{"compound": "Au5ZnSn", "space_group": "P4/mmm, No. 123", "method": "DFT (r2SCAN)", "mean atomic volume [Å³/atom]": 19}
{"compound": "Y2RhSbO7", "space_group": "Imma, No. 74", "system": "at T = 600 K", "method": "DFT (r2SCAN)", "κL ∥ a (within one 100 nm grain) [W/mK]": 2.7, "intragrain lattice thermal conductivity along b for a grain size of 100 nm [W/mK]": 3.1, "κL along c in a single 100 nm grain [W/mK]": 2.8}
{"compound": "wurtzite zinc oxide", "space_group": "P63mc, No. 186", "system": "sulfur-nitrogen pair (S_O–N_O)", "method": "hybrid DFT (HSE06)", "remark": "N_O–S_O(+4) may not be converged; N_O–S_O can rearrange into a lower defect; shallow levels aren't counted", "most positive stable charge state [e]": 4}
{"compound": "AlB3N4", "space_group": "P-43m, No. 215", "system": "under uniaxial strain of +3% in the [111] direction", "method": "DFT (r2SCAN)", "cell parameter a [angstrom]": 3.852, "calculated density [g/cm^3]": 3.357, "average distance from each atom to its closest neighbor [angstrom]": 1.635, "shortest N–neighbor distance in the first coordination shell [angstrom]": 1.614, "distance from nitrogen to the furthest atom in its first coordination sphere [angstrom]": 1.801, "avg. transverse strain εT [%]": -0.409}
{"compound": "IrO2(110)/monolayer WSSe (S side down) contact", "method": "r²SCAN+rVV10", "work of adhesion W_adh for rigid separation [J m⁻²]": 0.652, "interlayer distance [angstrom]": 2.06, "WF of the contact [eV]": 6.06, "VL shift on addition of the two-dimensional layer [eV]": -1.47}
{"compound": "La3MoO7", "space_group": "Pmn21, No. 31", "method": "r²SCAN+U", "mh* along a [m_0]": 3.0, "effective hole mass along the crystallographic c axis [m_0]": 5.8, "hole mass along the b-axis [m_0]": 7.5}
{"compound": "NaAgPuI6", "space_group": "P312, No. 149", "method": "r²SCAN+rVV10", "energy above the hull (EAH) [meV per atom]": 37, "cohesive energy [eV/atom]": 2.84, "calculated density [g/cm^3]": 5.49, "E_form (SOC) [eV/atom]": -0.980}
{"compound": "Cu2RuS3", "space_group": "C2/m, No. 12", "method": "r²SCAN+rVV10", "calculated density [g/cm^3]": 5.70, "E_hull (compound itself excluded from the hull) [meV per atom]": 258, "cohesive energy [eV/atom]": 4.25, "electronic density of states at the Fermi level N(EF) [per eV per atom]": 0.30}
{"compound": "Y2Ga6Al", "space_group": "P-3m1", "method": "DFT (r2SCAN)", "λep": 0.43, "Σλ_ν/λ for the three lowest phonon branches (ν = 1–3) [%]": 26, "superconducting Tc [K]": 0.38, "anisotropic superconducting transition temperature [K]": 0.39, "McMillan superconducting critical temperature [K]": 0.46, "Allen–Dynes Tc [K]": 0.46}
{"compound": "CaZrGeO5", "space_group": "P-1, No. 2", "system": "substitutional fluorine impurity at the oxygen site, Wyckoff 2i, x = 0.28, y = 0.37, z = 0.6, growth conditions giving the defect its lowest formation energy", "method": "r²SCAN with HSE06 band edges", "defect formation energy of the +1 charge state for EF at the valence band edge [eV]": -2.06, "defect formation energy of the 0 charge state for EF at the valence band edge [eV]": 2.32, "defect formation energy of the -1 charge state for EF at the valence band edge [eV]": 5.71}
{"compound": "hP12-WB2", "space_group": "P63/mmc", "method": "BLYP", "elastic tensor component C33 [GPa]": 569, "elastic tensor component C44 [GPa]": 186, "elastic tensor component C66 [GPa]": 203}
{"compound": "Zr3Cu3O", "space_group": "Fd-3m", "system": "(111) surface", "method": "DFT (r2SCAN)", "energy of hydrogen adsorption with the regularized-restored SCAN (r²SCAN) functional [eV]": -1.077}
{"compound": "CoF2", "space_group": "Pa-3", "lab value": "CoF2 (P42/mnm): density = 4.46 g/cm³ (298 K), cohesive energy = 4.37 eV per atom (heats of formation)", "method": "DFT (r2SCAN)", "calculated density [g/cm^3]": 5.06, "E_hull (compound itself excluded from the hull) [meV per atom]": 29, "cohesive energy [eV/atom]": 4.38}
{"compound": "LaPdGa", "space_group": "Pnma, No. 62", "system": "(101) face", "method": "the study of adsorption in HSE06 (starting from r²SCAN's structures)", "E_ads(H) from HSE06 [eV]": -0.61, "HSE06 adsorption energy of CO [eV]": -1.22, "HSE06 adsorption energy difference E_ads(H) − E_ads(CO) [eV]": 0.61}
{"compound": "forsterite (Mg2SiO4)", "space_group": "Pnma", "lab value": "shear modulus = 81 GPa (α (olivine), 300 K), Young's modulus = 201.39 GPa (forsterite), Poisson's ratio = 0.241 (295 K, Voigt-Reuss-Hill average of measured elastic constants)", "method": "PBE+D3", "shear modulus of a randomly oriented polycrystal [GPa]": 78.8, "isotropic Young's modulus [GPa]": 196, "isotropic Poisson ratio ν": 0.241, "elastic tensor component C11 [GPa]": 195, "elastic tensor component C12 [GPa]": 71.1, "elastic tensor component C13 [GPa]": 67.2}
{"compound": "GaMg on amorphous SiO2", "method": "r²SCAN with HSE06 band edges", "remark": "a learned potential made the glass; doubtful", "p-type Schottky barrier [eV]": 5.579}
{"compound": "Cs2Zr7CBr18", "space_group": "R-3, No. 148", "method": "r²SCAN+rVV10", "magnetic moment [Bohr magnetons per atom]": 0.1}
{"compound": "CrTiV2O6", "space_group": "R3", "method": "r²SCAN+U", "largest local spin moment inside an integration sphere [μB]": 2.39}
{"compound": "Na2LiMnH6", "space_group": "Fm-3m, No. 225", "method": "DFT (r2SCAN)", "occupation n_3d per Mn atom": 5.8, "occupied Mn 3d band centre relative to the VBM [eV]": -2.70, "occupation n_1s per H atom": 1.4, "occupied H 1s band centre relative to the VBM [eV]": -4.26}
{"compound": "Fr2KZrOF5", "space_group": "I4mm, No. 107", "method": "DFT (r2SCAN)", "O quadrupolar coupling constant CQ (absolute value) [MHz]": 2.77, "highest pure quadrupole resonance frequency of oxygen [MHz]": 0.832}
{"compound": "Ag4SiO4", "space_group": "P42/n", "method": "r²SCAN with HSE06 band edges", "p-type Fermi-level pinning energy relative to the valence band maximum [eV]": -0.65, "n-type doping limit below the CBM [eV]": -0.11}
{"compound": "Ti6MoCo", "space_group": "I4/mmm, No. 139", "method": "r²SCAN with spin–orbit coupling", "MCA constant [MJ/m³]": 0.073}
{"compound": "Tl2PaI4Br2", "space_group": "C2/m, No. 12", "method": "r²SCAN+rVV10", "EFG tensor eigenvalue Vzz for Br [×10²¹ V/m²]": 3.09, "asymmetry parameter of the electric field gradient at Br": 0.30, "Br quadrupolar coupling constant CQ (absolute value) [MHz]": 23.0, "highest pure quadrupole resonance frequency of bromine [MHz]": 11.7}
{"compound": "Ti2WRh9", "space_group": "R3m, No. 160", "method": "DFT (r2SCAN)", "ε1 at 633 nm": 15, "imaginary part of the dielectric function at 633 nm": 40}